DFT results

Compound, Space group, Case, Functional, Result, lab value
Ag₂Fr₃Br₇, I4/mmm, -, r2SCAN+rVV10, hull distance 9 meV atom⁻¹; electronic density of states at the Fermi level N(EF) 0.19 per eV per atom; γ_bare 5.5 mJ/(mol K²); mass per unit volume 5.74 g/cc; DFT+SOC formation energy -1.222 eV atom⁻¹, -
In₂Cu₂PdNiZr₂, P4̄m2, -, r²SCAN, hull distance 4 meV atom⁻¹; atomisation energy per atom 4.54 eV atom⁻¹; electronic density of states at the Fermi level N(EF) 0.37 per eV per atom; γ_bare 6.96 mJ/(mol K²); mass per unit volume 8.88 g/cc, -
PtPd₆Cr₂, Fmmm, -, r²SCAN, hull distance 18 meV atom⁻¹; atomisation energy per atom 4.30 eV atom⁻¹; electronic density of states at the Fermi level N(EF) 1.06 per eV per atom; γ_bare 22.59 mJ/(mol K²); mass per unit volume 11.74 g/cc; DFT+SOC formation energy -0.160 eV atom⁻¹, -
NiAs-type magnesium selenide (MgSe), -, -, "r2SCAN, harmonic", r2SCAN first phonon gap ω_top/ω_bottom (no gap = 1) 1; phonon zero-point energy computed with the r2SCAN functional 32.4 meV atom⁻¹; r2SCAN vibrational entropy at 298 K 63.8 J/(mol K), MgSe (phase not stated): standard entropy 62.8 J/(mol K) (298 K)
IrSnS₄, P2/m, -, r2SCAN+rVV10, hull distance 88 meV atom⁻¹; atomisation energy per atom 4.33 eV atom⁻¹; electronic density of states at the Fermi level N(EF) 0.57 per eV per atom; γ_bare 8.04 mJ/(mol K²); mass per unit volume 5.97 g/cc; DFT+SOC formation energy -0.439 eV atom⁻¹, -
Rh₅Cr, Cmmm, -, PBEsol+DMFT, coefficient of the T-linear term in the electronic heat capacity 31.266 mJ/(mol K²), -
Al₂Mg₉Sr, I4₁/amd, -, r²SCAN, hull distance 18 meV atom⁻¹; atomisation energy per atom 2.09 eV atom⁻¹; electronic density of states at the Fermi level N(EF) 0.48 per eV per atom; γ_bare 13.7 mJ/(mol K²); mass per unit volume 2.10 g/cc, -
HgNiYGe₂, I4̄m2, -, PBEsol+DMFT, coefficient of the T-linear term in the electronic heat capacity 3.505 mJ/(mol K²), -
PdBa₃I₂, Immm, -, r2SCAN+rVV10, hull distance 0.0 meV atom⁻¹; atomisation energy per atom 3.61 eV atom⁻¹; electronic density of states at the Fermi level N(EF) 0.45 per eV per atom; γ_bare 6.30 mJ/(mol K²); mass per unit volume 5.23 g/cc; DFT+SOC formation energy -1.259 eV atom⁻¹, -
PdFeOTe, P4/nmm, -, r²SCAN, constant-volume heat capacity at 50 K 32.0 J/(mol K); constant-volume heat capacity at 100 K 60.0 J/(mol K); constant-volume heat capacity at 200 K 82.8 J/(mol K); constant-volume heat capacity at 298 K 90.8 J/(mol K); constant-volume heat capacity at 600 K 97.2 J/(mol K); constant-volume heat capacity at 1000 K 98.8 J/(mol K), -
Sn₂IrY, Cmcm, -, r²SCAN, hull distance 33 meV atom⁻¹; atomisation energy per atom 5.13 eV atom⁻¹; electronic density of states at the Fermi level N(EF) 0.41 per eV per atom; γ_bare 3.88 mJ/(mol K²); mass per unit volume 9.85 g/cc; DFT+SOC formation energy -0.678 eV atom⁻¹, -
ZnAuHf₄N₂, P6̄m2, -, r²SCAN, hull distance 103 meV atom⁻¹; atomisation energy per atom 6.10 eV atom⁻¹; electronic density of states at the Fermi level N(EF) 0.44 per eV per atom; γ_bare 8.32 mJ/(mol K²); mass per unit volume 13.29 g/cc; DFT+SOC formation energy -1.115 eV atom⁻¹, -
Rh₂Ba₅O₉, P321, -, r²SCAN, phonon entropy at 50 K 50 J/(mol K); phonon entropy at 100 K 142 J/(mol K); phonon entropy at 200 K 309 J/(mol K); phonon entropy at 298 K 435 J/(mol K); phonon entropy at 600 K 693 J/(mol K); phonon entropy at 1000 K 891 J/(mol K), -
B20 manganese monogermanide (MnGe), -, -3% [001] uniaxial strain, PBEsol+DMFT, coefficient of the T-linear term in the electronic heat capacity 18.194 mJ/(mol K²), unstrained MnGe (P213): Sommerfeld coefficient 16 mJ/(mol K²)
MgP2, Pna21, -, r²SCAN, phonon entropy at 50 K 5.1 J/(mol K); phonon entropy at 100 K 18.9 J/(mol K); phonon entropy at 200 K 48.0 J/(mol K); phonon entropy at 298 K 71.4 J/(mol K); phonon entropy at 600 K 119.4 J/(mol K); phonon entropy at 1000 K 156.6 J/(mol K), -
Al₃IrRu₂Sc₃, P6̄2m, -, r²SCAN, hull distance 94 meV atom⁻¹; atomisation energy per atom 5.47 eV atom⁻¹; electronic density of states at the Fermi level N(EF) 0.72 per eV per atom; γ_bare 15.21 mJ/(mol K²); mass per unit volume 6.65 g/cc; DFT+SOC formation energy -0.734 eV atom⁻¹, -